DFT results

[r2SCAN+rVV10] antiperovskite Sc3PbB (100) surface: surface energy = 1.55 J m-2
[r2SCAN+U] CuFeO2 (I-42d, No. 122): volume = 11.7 Å³ per atom; vs experiment: CuFeO2 (R-3m): volume 11.41 Å³/atom (diffraction)
[r2SCAN+U] NaCr2O5 (C2/c, No. 15): net spin moment = 0.38 μ_B/atom
[DFT-HSE06] CsKSnClF3 (Pnma, No. 62): theoretical bandgap = 3.58 eV
[DFT-r2SCAN] Sc3NiPt2Al3 (P-62m, No. 189): mass per unit volume = 7.29 g/cm3, energy relative to competing phases = 10 meV per atom, cohesive energy per atom = 5.35 eV atom⁻¹, total density of states (TDOS) at EF = 0.71 per eV per atom
[DFT-PBE] rutile SnO2 (P42/mnm), neutral O interstitial, 24-atom cell: theoretical widest band gap in the vicinity of the Fermi level = 0.779 eV, theoretical electronic gap between occupied and empty levels = 0.779 eV; vs experiment: undoped SnO2 (P42/mnm): band gap 3.5 eV (approximate)
[DFT-r2SCAN] BaTeS3 (R3m, No. 160): volume = 30.7 Å³ per atom
[GW (G0W0@PBE)] LiI (Fm-3m): theoretical bandgap = 5.93 eV; vs experiment: band gap 6.0 eV
[PBE+D3(BJ)] Sc2Te3 (R-3m), sheet, 3 layers: cleavage energy = 0.46 J m-2
[DFT-PBE] La3PdAl3Ge2 (P-62m, No. 189): net spin moment = 0.00 μ_B/atom
[DFT-PBEsol] Cd2GeS4 (I-42m, No. 121): mass per unit volume = 4.12 g/cm3
[DFT-PBE] RbEuGdF6 (P-6, No. 174): maximum local magnetic moment = 6.70 μ_B, volume magnetization μ0M = 0.00 T, spin polarization ratio at the Fermi energy (absolute value) = 0.0 %